First-principles data

AgSe$_2$Y [P$\bar{4}$2$_1$m], holes in the valence band
functional: HSE06 + SOC
thermopower S with 1e+18 carriers/cm³ at 900 K: 572 μV/K
thermopower S with 1e+19 carriers/cm³ at 900 K: 376 μV/K
thermopower S with 1e+20 carriers/cm³ at 900 K: 198 μV/K
thermopower S with 1e+21 carriers/cm³ at 900 K: 125 μV/K

Li5TcO5 [C2/m]
functional: r2SCAN meta-GGA
largest local spin moment inside an integration sphere: 1.02 μB

Br$_7$InMg$_2$Rb$_2$ [I4/mmm]
functional: r2SCAN + SOC
spin splitting of the valence band: 0.00 meV
valence-band spin-splitting coefficient α: 0.00 eV Å
conduction-band spin splitting: 0.00 meV
conduction-band spin-splitting coefficient α: 0.00 eV Å

AlCoFe$_2$(011) surface [Immm]
functional: r2SCAN meta-GGA
γ$_{surf}$: 2.49 J/m2

AcGaNpO6 [P312]
functional: r2SCAN+U
local magnetic moment on Np: 1.07 μB
local magnetic moment on O: -0.05 μB

Sn5Si [P63/mcm]
functional: r2SCAN meta-GGA
average volume per atom: 32.3 Å^3/atom

C$_7$H$_4$O$_6$Ru [P2$_1$/c]
functional: r2SCAN+rVV10
Bader volume averaged over Ru sites: 15.0 Å³
Bader volume averaged over H sites: 5.1 Å³
Bader volume averaged over C sites: 9.5 Å³
Bader volume averaged over O sites: 18.4 Å³

Mg14ZnIn [P4/mmm]
functional: r2SCAN meta-GGA
a-axis resistivity at room temperature: 6.3 micro-ohm cm
c-axis resistivity at room temperature: 6.4 micro-ohm cm

Ge$_2$Ir$_2$Sr [I4/mmm]
functional: r2SCAN meta-GGA
a-axis resistivity at room temperature: 25 micro-ohm cm
c-axis resistivity at room temperature: 12 micro-ohm cm

Al$_5$Ba$_4$CaSn [P$\bar{6}$m2]
functional: r2SCAN meta-GGA
bulk elastic modulus: 34 GPa

barium metasilicate (BaSiO$_3$) [C2/c], (11$\bar{1}$) slab, outermost layer O (out of SiO), subsurface O, Si (out of SiO) and O
functional: r2SCAN meta-GGA
energy of filled surface states above the top of the valence band: 0.76 eV
surface LUMO depth below the bulk conduction band minimum: 0.27 eV
scalar surface stress ½ Tr f (positive if tensile): 0.0 N/m

InGeS3 [P-31m]
functional: r2SCAN+rVV10
rms vibrational amplitude of indium in the c direction at 298 K: 0.146 Å
root-mean-square displacement of indium perpendicular to the c axis at 298 K: 0.094 Å
rms vibrational amplitude of germanium in the c direction at 298 K: 0.117 Å
root-mean-square displacement of germanium perpendicular to the c axis at 298 K: 0.087 Å
rms vibrational amplitude of sulfur in the c direction at 298 K: 0.124 Å
root-mean-square displacement of sulfur perpendicular to the c axis at 298 K: 0.097 Å

MnFe6Co [R-3m], (01-15) surface
functional: r2SCAN meta-GGA
E$_{vac}$ − E$_F$: 4.10 eV

CuGe$_8$Y$_4$ [Pmm2]
functional: r2SCAN meta-GGA
remark: metallic, and in good metals electrons carry most of the heat
bulk-to-shear modulus ratio: 1.57
longitudinal elastic wave velocity (v$_l$): 4.96 km s⁻¹
speed of sound (transverse waves): 2.91 km s⁻¹
mean sound speed: 3.23 km s⁻¹
T$_D$: 351 K
κ$_L$,min: 0.80 W/m·K

lanthanum yttrium sulfide (LaYS$_3$) [P2$_1$/m]
functional: r2SCAN+rVV10 shifted to the HSE06 gap
long-wavelength limit of the optical refractive index n$_∞$: 2.49
high-frequency dielectric constant: 6.18
RI at 589 nm: 2.66
birefringence in the long-wavelength limit: 0.067
birefringence (λ = 589 nm): 0.084
optical absorption edge at 1 μm⁻¹ (direct transitions only): 2.63 eV

Pd$_6$PtZr [P4/mmm]
functional: r2SCAN meta-GGA
electronic density of states at the Fermi level N(E$_F$): 0.79 per eV per atom

corundum-type Mg$_4$O$_9$Ta$_2$
functional: HSE06 hybrid DFT
calculated energy band gap: 5.97 eV

NaCoBr3 [Ama2, no. 40]
functional: r2SCAN+U+rVV10 shifted to the HSE06 gap
refractive index along the a axis at 589 nm: 1.77
refractive index along the b axis at 589 nm: 1.74
refractive index for 589 nm light polarised parallel to the c-axis: 1.79

Ti5AlGeSi8 [Amm2]
functional: r2SCAN meta-GGA
enthalpy of formation: -0.53 eV atom⁻¹

α-quartz germanium dioxide [P3$_1$21], O-site N next to Ge-site Si
functional: HSE06 hybrid DFT
remark: the host may rearrange around N_O–Si_Ge(+2)
E(+2/+1) - E$_{VBM}$: 1.10 eV
E$_{CBM}$ - E(+2/+1): 4.36 eV

CaNNbO$_2$ [I4cm]
functional: r2SCAN meta-GGA
enthalpy of formation: -2.52 eV atom⁻¹

Hf$_3$N$_8$NbSc$_4$ [R$\bar{3}$m]
functional: r2SCAN meta-GGA
remark: metallic, and in good metals electrons carry most of the heat
bulk-to-shear modulus ratio: 1.35
longitudinal elastic wave velocity (v$_l$): 7.65 km s⁻¹
speed of sound (transverse waves): 4.67 km s⁻¹
mean sound speed: 5.16 km s⁻¹
T$_D$: 683 K
κ$_L$,min: 1.9 W/m·K

WSe$_2$(0001) (P6$_3$/mmc)/Sr$_3$V$_2$O$_8$(0001) (R$\bar{3}$m) junction
functional: r2SCAN+rVV10
W$_{sep}$: 0.39 J/m2
minimum interfacial distance: 3.32 Å
dipole potential step across the interface: 0.43 eV

ScY [Pmma]
functional: r2SCAN meta-GGA
distance between nearest scandium atoms: 3.39 Å
d$_{NN}$(Y–Sc): 3.39 Å

ClLaTe [P4/nmm]
functional: r2SCAN+rVV10 and r2SCAN
electron polaron coupling constant α: 1.18
stabilisation energy of the electron polaron: 28 meV
effective mass of the electron polaron: 0.53 m0
α$_h$: 1.70
E$_b$ (hole polaron): 40 meV
h⁺ polaron eff. mass: 1.2 m0

δ-gallium selenide [P6$_3$mc], +2% uniaxial strain along [11-20], other dimensions held
functional: RS-DDH
calculated energy band gap: 1.67 eV
measured: GaSe (P63mc): band gap 2.3 eV (film, 3 layers, 77 K, scanning tunnelling spectroscopy)

HfMo$_2$N$_4$Nb [P2/m]
functional: GGA-PBEsol
softest optical mode frequency at q = 0 (negative if unstable): 111.5 cm^-1
electron-phonon mass enhancement parameter λ: 0.701
electron MFP at room temperature: 3.835 nm

CrLu$_2$O$_{12}$Th$_3$ [Cmmm]
functional: r2SCAN meta-GGA
average volume per atom: 13.7 Å^3/atom

AgF$_6$Nb [P4$_2$/mcm]
functional: r2SCAN meta-GGA
bulk-to-shear modulus ratio: 10.2
longitudinal elastic wave velocity (v$_l$): 3.21 km s⁻¹
speed of sound (transverse waves): 0.94 km s⁻¹
mean sound speed: 1.08 km s⁻¹
T$_D$: 131 K
κ$_L$,min: 0.47 W/m·K

MoSi2-type Au2Al [I4/mmm], Li substituting for Al, 1 in 9
functional: rev-vdW-DF2
near-Fermi-level density of states (DOS, window half-width ≈ 0.4 eV): 0.242 states/eV per atom

In$_6$PtSr$_2$ [P$\bar{3}$m1]
functional: r2SCAN meta-GGA
EFG V$_{zz}$ (Sr): 1.80 ×10²¹ V/m²
η$_Q$(Sr): 0.00
Sr NQCC (absolute value): 13.3 MHz
highest zero-field quadrupole resonance frequency of the Sr nuclei: 2.21 MHz
EFG V$_{zz}$ (In): -7.77 ×10²¹ V/m²
η$_Q$(In): 0.30

Y2AuZn [P4/mmm]
functional: r2SCAN meta-GGA
unscreened intraband plasma energy: 3.95 eV
smallest principal Drude plasma energy ħω_p: 3.60 eV
lowest-energy plasmon: 12.25 eV
Q$_{LSP}$ (−ε′/ε″) at 633 nm: 0.15
absorptance averaged over the solar spectrum in the opaque limit: 44 %
daylight transmittance of a 10 nm film: 38 %